formula & symmetry & system & theory & remark & result & experiment \\
\hline
tetragonal barium iridium bismuth nitride (Ba$_{2}$IrBiN) & P4/mmm & - & r2SCAN+rVV10 & - & interband ε2 (3 eV) 11; interband ε2 (5 eV) 6.4 & - \\
cubic Ta-W-Ru compound Ta$_{2}$WRu & Fm-3m & - & r2SCAN & - & electrons per atom (filled shells, Ta 5d) 3.8; band centre from the Fermi level (filled shells, Ta 5d) -3.08 eV; electrons per atom (filled shells, W 5d) 5.2; band centre from the Fermi level (filled shells, W 5d) -2.51 eV; electrons per atom (filled shells, Ru 4d) 7.2; band centre from the Fermi level (filled shells, Ru 4d) -3.39 eV & - \\
tetragonal francium ytterbium iodide (Fr$_{2}$YbI$_{4}$) & I4/mmm & - & r2SCAN+rVV10 & - & energy above hull 12 meV/atom; density 5.29 g/cm³; formation energy with spin-orbit coupling -1.707 eV/atom & - \\
cubic In5 Li1 S4 Se4 & F-43m & $\mathrm{V_{In}}^{×}$ & r2SCAN+rVV10 & unsure & change of the net moment by a vacancy 0.00 μB & - \\
tetragonal hafnium vanadium platinum nitride (Hf$_{2}$VPtN) & P4/mmm & - & r2SCAN & - & volume 15 Å³/atom & - \\
tetragonal B1 Bi2 Nb4 & I4/m & - & r2SCAN & - & elastic constant (C11) 174 GPa; elastic constant (C12) 49.1 GPa; elastic constant (C13) 79.8 GPa; elastic constant (C33) 276 GPa; elastic constant (C44) 74.1 GPa; elastic constant (C66) 64.2 GPa & - \\
CuAu-I-type MnNi & - & - & PBEsol & doubtful: it relaxed to a cell whose proportions differ from the given one's by over 8% & volume 11 Å³/atom & volume = 11.89 Å³/atom (diffraction) \\
cubic Li-Zr-Pd-Tl compound LiZrPdTl & F-43m & - & r2SCAN & - & energy above hull 17 meV/atom; cohesive energy 3.82 eV/atom; density 9.69 g/cm³; formation energy with spin-orbit coupling -0.482 eV/atom & - \\